Within HISS+SOC, PtNiSi (P4/nmm) is found to have a calculated electronic band gap of 0.0 eV. In experiments on PtNiSi (P-62m), the band gap is 0 eV (metallic, no gap). K$_{3}$Mn$_{2}$O$_{8}$ (C2/m, monoclinic) was studied in r2SCAN+U, where its volume dependence of the magnetic moment, ∂ln m/∂ln V equals 0.12. KBaSbS$_{4}$ (P2$_{1}$/m, monoclinic) was studied in r2SCAN+SOC, where its SOC-induced valence-band spin splitting equals 0.00 meV, its linear spin-splitting coefficient for holes equals 0.00 eV Å, its conduction band spin-splitting energy equals 0.00 meV and its conduction-band spin-splitting coefficient α equals 0.00 eV Å. Within r2SCAN+rVV10 shifted to the HSE06 gap, Rb$_{2}$NaScAt$_{6}$ (Fm$\bar{3}$m, cubic) is found to have a photon energy at which the direct absorption coefficient reaches 10 μm⁻¹ of 3.34 eV, an optical absorption coefficient for vertical transitions at a wavelength of 589 nm of 0.00 per μm and a theoretical maximum power conversion efficiency of a 0.5 μm thick solar cell from direct absorption of 4.2 %. ordered Ga$_{0.75}$Al$_{0.25}$P$_{0.25}$As$_{0.75}$ (Pmm2, orthorhombic) was studied in MGGAC, where its calculated electronic band gap equals 2.0 eV. A B-site vacancy in CoBO$_{3}$ (R$\bar{3}$c, rhombohedral) (equilibrated with the crystal's decomposition phases) was studied in r2SCAN with HSE06 band edges, where its formation energy in the -1 charge state with the Fermi level at the valence band maximum equals 5.16 eV and its formation energy in the -2 charge state with the Fermi level at the valence band maximum equals 8.02 eV. Ba$_{2}$LaS$_{3}$ (P$\bar{3}$m1, trigonal) was studied in r2SCAN+rVV10, where its interband ε$_{2}$ at 3 eV equals 0.35 and its interband ε$_{2}$ at 5 eV equals 3.9. Within r2SCAN+rVV10 with HSE06 band edges, I41/amd LuVO4(110) on P21/m ZrS3(001) is found to have a ΔE$_{v}$ (film relative to the substrate) of -1.92 eV and a ΔE$_{c}$ (film relative to the substrate) of 0.53 eV. Co$_{2}$CrGe (P6$_{3}$/mmc, hexagonal) was studied in r²SCAN, where its total magnetic moment per atom equals 0.0 μ_B/atom. CrFeCoSn (F$\bar{4}$3m, cubic) was studied in HSE, where its total magnetic moment per atom equals 2.2 μ_B/atom. Cu2ZrO4 (I41/a) was studied in HSE, where its total magnetic moment per atom equals 0.3 μ_B/atom. ZnInF3 (Cmcm) was studied in r2SCAN+rVV10 shifted to the HSE06 gap, where its ε$_{∞}$ equals 31.4, its Δn(λ → ∞) equals 7.427, its Δn(589 nm) equals 1.748, its photon energy at which the direct absorption coefficient reaches 1 μm⁻¹ equals 0.61 eV and its calculated energy difference ΔE (absorption onset minus band gap) equals 0.01 eV.